DFT results

## Sc₄SbP₃ in Pm-3m
GGA-PBEsol results
average linear thermal expansion coefficient at room temperature: 10.70 ×10⁻⁶ K⁻¹
Grüneisen constant γ at room temperature: 1.576
constant-pressure heat capacity at room temperature: 183.68 J/(mol K)
entropy at 298.15 K: 214.64 J/(mol K)

## AgInS₂ (silver indium disulfide) in R-3m, element: Ag
r²SCAN, harmonic results
r2SCAN first phonon gap ω_top/ω_bottom (no gap = 1): 1
vibrational zero-point energy at the r²SCAN level: 27.4 meV atom⁻¹
lattice vibrational entropy (r2SCAN, T = 298 K): 154.0 J/(mol K)
silver phonon band centre ω_av (r2SCAN): 64 cm⁻¹
r²SCAN average force constant of silver: 29 N/m
single-axis r.m.s. atomic displacement √⟨u²⟩ of Ag at T = 0 K (r2SCAN meta-GGA): 0.0521 angstrom

## wurtzite carborundum (SiC), at a pressure of 6 GPa
PET-OMAD-S (machine-learned potential) results
entropy at 298.15 K: 16.728 J/(mol K)
measured: SiC (phase not stated) at ambient pressure: standard entropy 16.61 J/(mol K) (298.15 K)

## B2 MgAg in Pm-3m
GGA-PBEsol results
average linear thermal expansion coefficient at room temperature: 20.16 ×10⁻⁶ K⁻¹
Grüneisen constant γ at room temperature: 1.995
constant-pressure heat capacity at room temperature: 49.36 J/(mol K)
entropy at 298.15 K: 75.38 J/(mol K)
measured: linear thermal expansion coefficient 21 10⁻⁶/K (293 K), heat capacity 48.8 J/(mol K) (290 to 373 K)

## HgF₂ (mercury difluoride) in Fm-3m
PET-OMAD-S (machine-learned potential) results
average linear thermal expansion coefficient at room temperature: 23.79 ×10⁻⁶ K⁻¹
Grüneisen constant γ at room temperature: 2.633
constant-pressure heat capacity at room temperature: 73.74 J/(mol K)
entropy at 298.15 K: 107.91 J/(mol K)

## RbCdP in P63/mmc
r²SCAN, harmonic results
top-to-bottom frequency ratio of the lowest-lying gap in the r2SCAN phonon spectrum (set to 1 in the absence of a gap): 1.75
vibrational zero-point energy at the r²SCAN level: 24.0 meV atom⁻¹
lattice vibrational entropy (r2SCAN, T = 298 K): 128.4 J/(mol K)

## NaCu₃In₅ in P6/mmm, element: Na
a learned potential, harmonic, at constant volume, on a structure that the potential relaxed and DFT didn't results
harmonic vibrational heat capacity at T = 298 K using a machine-learning force field (MLFF): 217.8 J/(mol K)

## Ba₂GaNbO₆ in Fm-3m
harmonic phonons in HSE06 (as a correction to r²SCAN's) results
first phononic band gap edge ratio ω_top/ω_bottom from HSE06 (1 when there is no gap): 1.23
HSE06 zero-point energy: 57.6 meV atom⁻¹
vibrational entropy at 298 K (HSE06): 220 J/(mol K)
C_V (298 K, harmonic, HSE06): 203 J/(mol K)

## LiCaLaN₂ in P3m1
a learned potential, harmonic, on a structure that the potential relaxed and DFT didn't results
first phononic band gap edge ratio from a machine-learned interatomic potential (upper/lower, 1 when there is no gap): 1
zero-point vibrational energy (ZPVE) from a machine-learning interatomic potential: 52.2 meV atom⁻¹
vibrational entropy at 298 K from a machine-learning potential: 116.5 J/(mol K)

## NaHgAs in Pbcm, element: Na
r²SCAN+rVV10, harmonic results
r2SCAN first phonon gap ω_top/ω_bottom (no gap = 1): 1.16
vibrational zero-point energy at the r²SCAN level: 20.4 meV atom⁻¹
lattice vibrational entropy (r2SCAN, T = 298 K): 142.2 J/(mol K)
sodium phonon band centre ω_av (r2SCAN): 125 cm⁻¹
r²SCAN average force constant of sodium: 25 N/m

## griceite (lithium fluoride) (LiF), at a pressure of 20 GPa
GGA-PBEsol results
average linear thermal expansion coefficient at room temperature: 12.88 ×10⁻⁶ K⁻¹
Grüneisen constant γ at room temperature: 1.353
constant-pressure heat capacity at room temperature: 35.66 J/(mol K)
entropy at 298.15 K: 24.78 J/(mol K)
measured: LiF (Fm-3m) at ambient pressure: Grüneisen parameter 1.58 (283 K); LiF (cubic, Fm-3m) at ambient pressure: standard entropy 35.9 J/(mol K) (298 K); LiF (rock-salt, Fm-3m) at ambient pressure: heat capacity 41.9 J/(mol K) (298 K); LiF (rocksalt, Fm-3m) at ambient pressure: linear thermal expansion coefficient 33.9 10⁻⁶/K (293 K)

## Ta₃Ru₄SnAs₂ in P3m1, element: Sn
a learned potential, harmonic, on a structure that the potential relaxed and DFT didn't results
first phononic band gap edge ratio from a machine-learned interatomic potential (upper/lower, 1 when there is no gap): 1.03
zero-point vibrational energy (ZPVE) from a machine-learning interatomic potential: 30.0 meV atom⁻¹
vibrational entropy at 298 K from a machine-learning potential: 336 J/(mol K)
centroid of the Sn partial VDOS from a machine-learned force field (MLFF): 174 cm⁻¹
1D u_rms (Sn, 298 K, ML potential): 0.066 angstrom

## zinc-blende ZnS in F-43m
PET-OMAD-S (machine-learned potential) results
average linear thermal expansion coefficient at room temperature: 6.241 ×10⁻⁶ K⁻¹
Grüneisen constant γ at room temperature: 0.731
constant-pressure heat capacity at room temperature: 45.22 J/(mol K)
entropy at 298.15 K: 58.96 J/(mol K)
measured: linear thermal expansion coefficient 6.8 10⁻⁶/K (sphalerite), Grüneisen parameter -0.14 (zincblende, low-temperature limit, from thermal expansion), heat capacity 11 cal/(mol K) (sphalerite, 298 K), standard entropy 57.5 J/(mol K) (sphalerite, 298 K)

## BaCuSb in P6₃/mmc
PBEsol, harmonic results
upper edge of the PBEsol phonon spectrum: 179 cm⁻¹
largest imaginary phonon frequency from PBEsol (shown as negative, 0 if none): 0 cm⁻¹
lowest non-acoustic phonon frequency at Γ using the PBEsol functional (negative values denote imaginary modes): 63 cm⁻¹
harmonic C_v(298 K) from PBEsol: 73.2 J/(mol K)
Sb-projected mean phonon frequency from PBEsol: 108 cm⁻¹
DFT-PBEsol per-axis ⟨u²⟩^(1/2) of Sb at T = 298 K: 0.097 angstrom

## AgCaCl₃ in C2/m, temperature: 300
PET-OMAD, anharmonic (SCPH), at 300 K (on a structure that the potential relaxed and DFT didn't) results
volume at room temperature from SCPH with a machine-learned potential: 26.18 A^3/atom
S_vib (300 K, SCPH, MLIP): 202.0 J/(mol K)

## antifluorite dimagnesium plumbide (Mg2Pb)
PET-OMAD-S (machine-learned potential) results
lowest zone-centre optic mode frequency (negative when imaginary): 174.6 cm⁻¹
average linear thermal expansion coefficient at room temperature: 25.38 ×10⁻⁶ K⁻¹
Grüneisen constant γ at room temperature: 2.006
constant-pressure heat capacity at room temperature: 74.73 J/(mol K)
entropy at 298.15 K: 115.35 J/(mol K)
measured: linear thermal expansion coefficient 21.5 10⁻⁶/K (298 K), heat capacity 72.43 J/(mol K) (300 K), standard entropy 119.3 J/(mol K) (298 K)

## NdRu₂Si₂ in I4/mmm
PBEsol, quasi-harmonic to first order, at constant pressure results
constant-pressure heat capacity at room temperature calculated with PBEsol: 113.0 J/(mol K)

## InI in Cmcm
GGA-PBEsol results
lowest zone-centre optic mode frequency (negative when imaginary): 22.64 cm⁻¹
average linear thermal expansion coefficient at room temperature: 40.20 ×10⁻⁶ K⁻¹
Grüneisen constant γ at room temperature: 2.127
constant-pressure heat capacity at room temperature: 53.34 J/(mol K)
entropy at 298.15 K: 117.18 J/(mol K)
measured: linear thermal expansion coefficient 17 10⁻⁶/K (along a, 295 K, room-temperature value quoted from Sidorov et al.), heat capacity 51.9 J/(mol K) (298 K), standard entropy 130 J/(mol K) (298 K)

## δ-HAlO₂ in Pmn2₁
GGA-PBEsol results
lowest zone-centre optic mode frequency (negative when imaginary): 267.1 cm⁻¹
average linear thermal expansion coefficient at room temperature: 6.619 ×10⁻⁶ K⁻¹
Grüneisen constant γ at room temperature: 1.181
constant-pressure heat capacity at room temperature: 51.52 J/(mol K)
entropy at 298.15 K: 32.968 J/(mol K)
measured: Al2O3(H2O) (diaspore, Pnma): standard entropy 70.67 J/(mol K) (298 K); Al2O3(H2O) (α): heat capacity 105.5 J/(mol K) (298 K); HAlO2 (Pnma): linear thermal expansion coefficient 8.28 10⁻⁶/K (along a, 300 K, XRD by Sugiura et al.)

## HfZr₂ in P6/mmm
PET-OMAD, quasi-harmonic to first order, at constant pressure (on a structure that the potential relaxed and DFT didn't) results
MLIP-predicted specific heat at constant pressure at room temperature: 73.5 J/(mol K)

## CrMo in Pm-3m
PET-OMAD-S (machine-learned potential) results
average linear thermal expansion coefficient at room temperature: 6.073 ×10⁻⁶ K⁻¹
Grüneisen constant γ at room temperature: 1.645
constant-pressure heat capacity at room temperature: 45.82 J/(mol K)
entropy at 298.15 K: 51.86 J/(mol K)

## Ra2AcNbO6 in C2/m
PBEsol, harmonic, at constant volume results
harmonic C_v(298 K) from PBEsol: 215 J/(mol K)

## B33 titanium nickelide (TiNi) in Cmcm
PBEsol, quasi-harmonic to first order, at constant pressure results
constant-pressure heat capacity at room temperature calculated with PBEsol: 48.2 J/(mol K)
measured: TiNi (phase not stated): heat capacity 46.75 J/(mol K) (298 K)

## CaCdO2 in P4/mmm
GGA-PBEsol results
average linear thermal expansion coefficient at room temperature: 12.50 ×10⁻⁶ K⁻¹
Grüneisen constant γ at room temperature: 1.774
constant-pressure heat capacity at room temperature: 88.44 J/(mol K)
entropy at 298.15 K: 97.52 J/(mol K)